First-principles data

Crystal, Space group, Case, Theory, Remark, Result, measured
BaAl2Te2Se2, Cccm, temp. 300 K, r2SCAN+rVV10, -, median heat-carrier MFP 18 nm; thermal-conductivity-weighted median phonon group velocity 1.6 km s⁻¹; median phonon scattering time for heat-carrying modes 10 ps, -
F-43m InSb(111)A/P63/mmc Al5C3N(0001) interface, -, -, r2SCAN+rVV10 with HSE06 band edges, -, VBO (InSb relative to Al5C3N) 1.54 eV; CBO (InSb relative to Al5C3N) -0.68 eV, -
C7H5FN2S, P21/c, -, r2SCAN+SOC, -, energy separation of the spin-split valence bands 0.00 meV; α (VB spin splitting) 0.00 eV Å; spin splitting of the conduction band 0.00 meV; conduction-band spin-splitting constant α 0.00 eV Å, -
Sr2Sb2O2Se3, C2/m, -, r2SCAN+SOC, "The undoped crystal's own electrons and holes change the coefficient by 10 μV/K or more up to 10¹⁸ per cm³ at 900 K, and the second set's often at heavier doping and lower temperature too. Those values hang on the gap, and on giving electrons and holes the same relaxation time. r2SCAN usually makes a gap too narrow. HSE06 gives these bands a gap of 1.12 eV", "ratio of electrical conductivity to relaxation time along the highest-conductivity axis at 600 K without doping 0.0018 ×10¹⁸ per Ω m s; ratio of electrical conductivity to relaxation time along the highest-conductivity axis at 900 K without doping 0.063 ×10¹⁸ per Ω m s; σ_2/τ (undoped, 600 K) 0.0017 ×10¹⁸ per Ω m s; σ_2/τ (undoped, 900 K) 0.058 ×10¹⁸ per Ω m s; σ/τ (no doping, third principal direction, T = 600 K) 0.00016 ×10¹⁸ per Ω m s; σ/τ (no doping, third principal direction, T = 900 K) 0.0057 ×10¹⁸ per Ω m s", -
InCoS2, R-3m, -, DFT-PBEsol, -, elastic stiffness c13 34.54 GPa; elastic stiffness c33 122.0 GPa; elastic stiffness c44 15.92 GPa; Voigt-Reuss-Hill Poisson ratio ν_VRH 0.341; longitudinal wave speed c_L in a polycrystal 4.430 km s⁻¹; polycrystalline transverse sound velocity 2.177 km s⁻¹, -
Pn-3m Cu2O(110)/P42/mnm GeO2(100) stack, -, -, r2SCAN+rVV10, -, d_min (film–substrate) 1.87 Å; dipole-induced potential shift at the interface -1.21 eV, -
amorphous Fe73Nb14Ta13, -, -, DFT-r2SCAN, a learned potential made the glass; some cells are partly ordered, volumetric mass density 9.50 g cm⁻³, -
AgPS, Pnma, F-on-S substitution, r2SCAN with HSE06 band edges, -, ε(+/-) − E_v 0.52 eV; E_c − ε(+/-) 0.37 eV, -
AlNbO4, I41md, -, DFT (LDA), -, mean clamped-ion dielectric constant 5.336; orientationally averaged refractive index in the long-wavelength limit 2.310; Δn (n_e − n_o) -0.006, -
TeSeO6, Pnn2, -, MACE-MPA-0 (machine-learned potential), -, polycrystalline transverse sound velocity 2.867 km s⁻¹; Debye temperature from elastic constants 409.7 K, -
La2Pt3Al4Ge, P-4m2, -, DFT-r2SCAN, -, C_abs/V of a small sphere in water (400–700 nm) 20 μm²/μm³; C_abs/V of a small sphere in water (700–1350 nm) 5.4 μm²/μm³, -
CaAg3Ga2, Cmmm, -, DFT-HSE06, -, average volume per atom 20 Å³ per atom, -
Zr2NiAl, P-1, -, DFT-r2SCAN, -, stiffness coefficient c11 173 GPa; stiffness coefficient c12 96.9 GPa; stiffness coefficient c13 92.0 GPa; stiffness coefficient c22 208 GPa; stiffness coefficient c23 81.2 GPa; stiffness coefficient c33 201 GPa, -
AgCuHgSnTe4, I-4, valence-band holes, r2SCAN+SOC, "The undoped crystal's own electrons and holes change the coefficient by 10 μV/K or more up to 10²⁰ per cm³ at 300 K, up to 10²⁰ at 600 K and up to 10²⁰ at 900 K, and the second set's often at heavier doping and lower temperature too. Those values, of which some even have their sign reversed, hang on the overlap, and on giving electrons and holes the same relaxation time. r2SCAN can close a real gap. HSE06 gives these bands a gap of 0.11 eV", peak thermoelectric power factor per relaxation time at 300 K 4.6 ×10¹⁰ W/(m K² s); peak thermoelectric power factor per relaxation time at 600 K 17 ×10¹⁰ W/(m K² s); peak thermoelectric power factor per relaxation time at 900 K 33 ×10¹⁰ W/(m K² s), -
Li10Mg3Zn7N10, C222, -, DFT-r2SCAN, -, formation energy -0.5 eV per atom, -
Mg3CdTe4, P-4m2, -, DFT-HSE06, -, computed minimum vertical gap between the valence and conduction bands 2.77 eV, "Mg3CdTe4 (alloy, F-43m): band gap 2.8 eV (film)"
amorphous Si14C30O6H50 (2.098 g/cc), -, -, r2SCAN with HSE06's shift, a learned potential made the glass; this method failed a lab check: refractive index, refractive index at a wavelength of 633 nm 1.978, -
Sr6YSc(BO3)6, R-3, -, GW (G₀W₀@r2SCAN), -, computed electronic band gap 8.1 eV, -
Li2PdAl, F-43m, -, DFT-r2SCAN, -, average volume per atom 14 Å³ per atom, volume 13.72 Å³/atom (diffraction)
Be2PbS3, P-3m1, -, DFT-PBEsol, -, density of states N(E) averaged over approximately E_F ± 0.2 eV 0.124 states/eV per atom; arithmetic mean of the Voigt and Reuss shear moduli 39.94 GPa; Young's modulus (Voigt–Reuss–Hill average) 104.4 GPa; elastic stiffness c11 132.0 GPa; elastic stiffness c12 67.68 GPa; elastic stiffness c13 55.69 GPa, -
inverse spinel Mg2TiO4, Imma, -, a search for surface states (r2SCAN), may differ on a face or cut of like energy, computed energy depth to which empty surface states extend into the bandgap 0.07 eV; computed extension of filled surface states into the gap from the valence band edge 0.69 eV; computed energy range of the band gap covered by surface states 0.76 eV, -
defect chalcopyrite MnGa2S4, -, temp. 600 K, DFT-r2SCAN, -, κ_ph 5.2 W m⁻¹ K⁻¹; k_L (no isotope scattering) 5.2 W m⁻¹ K⁻¹; lattice thermal conductivity of a polycrystal with 100 nm grains 3.2 W m⁻¹ K⁻¹; lattice thermal diffusivity α_L 2.8 mm²/s; C_V per unit volume 1.84 MJ/(m³ K); heat-capacity-weighted anharmonic phonon linewidth as a percentage of frequency 2.2, -
amorphous Ge50Si11S39, -, -, r2SCAN+rVV10, a learned potential made the glass; this method failed its lab check; its conductivities tend to be low, harmonic (Allen-Feldman) thermal conductivity at 100 K 0.212 W m⁻¹ K⁻¹; harmonic (Allen-Feldman) thermal conductivity at 150 K 0.237 W m⁻¹ K⁻¹; harmonic (Allen-Feldman) thermal conductivity at 200 K 0.249 W m⁻¹ K⁻¹; harmonic (Allen-Feldman) thermal conductivity at 250 K 0.255 W m⁻¹ K⁻¹; harmonic (Allen-Feldman) thermal conductivity at 400 K 0.263 W m⁻¹ K⁻¹; harmonic (Allen-Feldman) thermal conductivity at 500 K 0.264 W m⁻¹ K⁻¹, -
Ta2GaN, P63/mmc, -, DFT-PBEsol, -, magnetic moment per atom 0.0 Bohr magnetons per atom, -
CoV2Se4, C2/m, -, Boltzmann equation in r2SCAN, -, fraction of the phonon thermal conductivity carried by interband tunneling at 300 K (r2SCAN BTE) 4.15 %; mean fractional phonon linewidth at T = 300 K from r²SCAN Boltzmann transport calculations 1.53 %, -
PbBe2BPO7, Pc, -, DFT-r2SCAN, -, magnetic moment per atom 0.0 Bohr magnetons per atom, -
PrAu2Al2, P4/nmm, -, DFT-r2SCAN, -, incompressibility 107 GPa, -
SnI2, P3m1, -, r2SCAN+rVV10, -, lowest optical-branch frequency at the BZ center (negative for an imaginary mode) 14.55 1/cm, -
NaZrNbSi2As2, I4mm, nonmagnetic calculation, DFT-r2SCAN, -, formation energy -0.7 eV per atom, -
amorphous Ge28Sb17Se55, -, -, r2SCAN+rVV10, a learned potential made the glass, volumetric mass density 4.88 g cm⁻³, -
FrTi2Cl7, P21/m, -, r2SCAN+U+rVV10, -, energy above the ground-state hull 7 meV/atom; crystal density 3.48 g cm⁻³; formation energy E_f calculated with spin–orbit coupling (SOC) -2.021 eV per atom, -
MgZr2Ga9, P4/mmm, -, DFT-r2SCAN, -, Fermi-level density of states 0.41 per eV per atom, -